Simulation summary

## GaHg$_{4}$O$_{8}$V (F222)
PBE+D3(BJ) results
remark: doubtful: the differences between the cells may be largely numerical noise or rounding
harmonic average of the effective mass of holes over crystal directions: 3.103 m_0

## tetragonal scheelite BiO$_{4}$V
DFT-HSE06 results
theoretical E$_{gap}$: 3.26 eV

## ClS$_{2}$ScSn (Pnma)
DFT-PBE results
theoretical density: 3.42 g/cm3
formation energy with respect to competing phases: 7 meV/atom
energy of cohesion: 4.37 eV per atom

## antifluorite K$_{2}$Te
PET-OMAD-S (machine-learned potential) results
average volume per atom: 44.2 Å³/atom
measured: volume 45.15 Å³/atom (diffraction)

## MoMnP (Pnma)
DFT-r2SCAN results
maximum atomic magnetic moment μ$_{max}$: 2.59 Bohr magnetons
μ_0M_s: 0.00 T
spin polarization ratio at the Fermi energy (absolute value): 0.0 %
ferromagnetic stabilization energy relative to the lowest competing magnetic order: -68 meV per magnetic atom

## KO (P6$_{3}$/mmc)
DFT-PBEsol results
theoretical density: 2.588 g/cm3
mean NN distance: 2.127 Å
a-axis length: 4.280 Å
cell parameter along the c axis: 8.911 Å
mean bond length between the K site and its 6 nearest neighbours: 2.730 Å
measured: KO (Cmce): density 2.4 g/cm³

## Ag$_{3}$ClS (R3)
DFT-PBEsol results
lowest zone-center optical phonon frequency (negative if imaginary): 57.56 1/cm

## CdTi$_{2}$ (I4/mmm), under biaxial strain of -0.8% in the (001) plane
DFT-PBEsol results
(ρλ)_ab: 13.07 10⁻¹⁶ Ω m²
c-axis resistivity–mean free path product: 27.58 10⁻¹⁶ Ω m²
strain-induced change in total energy: 1.099 meV/atom
⟨σ$_{∥}$⟩ (tension positive): -1.431 GPa

## LaO$_{6}$Pd$_{3}$ (C2/m)
DFT-r2SCAN results
average volume per atom: 14.7 Å³/atom

## B$_{2}$CoNi (Amm2), $\mathrm{V_{B}}^{0}$ defect (site 1 of 2), 24-atom supercell, referenced to the pure elements
MACE-MPA-0 (machine-learned potential) results
formation energy E$_{f}$: 0.49 eV

## β-B$_{2}$O$_{3}$ (Cmc2$_{1}$)
r2SCAN+rVV10 results
theoretical E$_{gap}$: 9.38 eV
measured: B2O3 (α, hexagonal, P3121): band gap 9.0 eV

## ordered Ge$_{0.25}$Si$_{0.75}$ (P3m1), under biaxial strain of -2% in the (0001) plane
PET-OMat-S (machine-learned potential) results
strain-induced change in total energy: 10.93 meV/atom
⟨σ$_{∥}$⟩ (tension positive): -4.286 GPa